Simulation summary

C$_{20}$H$_{22}$N$_8$Pd [No. 2] | r2SCAN+rVV10 shifted to the HSE06 gap | refractive index at 589 nm (at 55° from a): 1.57 | refractive index at 589 nm (at 39° from a): 2.00 | refractive index at 589 nm (at 35° from c): 2.16
dilead molybdate (Pb$_2$MoO$_5$) [No. 107] | MN15-L | theoretical band gap: 2.51 eV; vs experiment: Pb2MoO5 (C2/m): band gap 4.25 eV (single crystal, optical absorption edge)
strontium silver germanide SrAg$_3$Ge$_2$ [No. 12] | r2SCAN | mean Bader basin volume (Sr): 19.8 Å³ | mean Bader basin volume (Ag): 20.3 Å³ | mean Bader basin volume (Ge): 23.4 Å³
intermetallic NpGa$_2$ [No. 191] | r2SCAN | sizes of spin moments (with spin-orbit coupling, Np): 3.65 μB
strontium gold antimonide Sr$_2$AuSb [No. 225] | r2SCAN+SOC (remark: The undoped crystal's own electrons and holes change the coefficient by 10 μV/K or more up to 10¹⁸ per cm³ at 600 K and up to 10¹⁹ at 900 K, and the second set's often at heavier doping and lower temperature too. Those values hang on the gap, and on giving electrons and holes the same relaxation time. r2SCAN usually makes a gap too narrow. HSE06 gives these bands a gap of 0.70 eV) | undoped Seebeck coefficient with scattering by density of states (600 K): 142 μV/K | undoped Seebeck coefficient with scattering by density of states (900 K): 165 μV/K
Rb$_2$Zn$_2$AsP [No. 187], O incorporated on the As sublattice, in the growth that favours it most | r2SCAN+rVV10 with HSE06 band edges (remark: further charges may be stable) | formation energy with Fermi level at valence band top (charge +1): 1.87 eV | formation energy with Fermi level at valence band top (charge 0): 2.93 eV | formation energy with Fermi level at valence band top (charge -1): 3.86 eV
YScIrAg [F-43m] | r2SCAN | volume: 19.8 Å³/atom
MgCdSSe [No. 156] | PBEsol (remark: doubtful) | mean electronic relative permittivity: 5.492 | long-wavelength refractive index (mean over directions): 2.343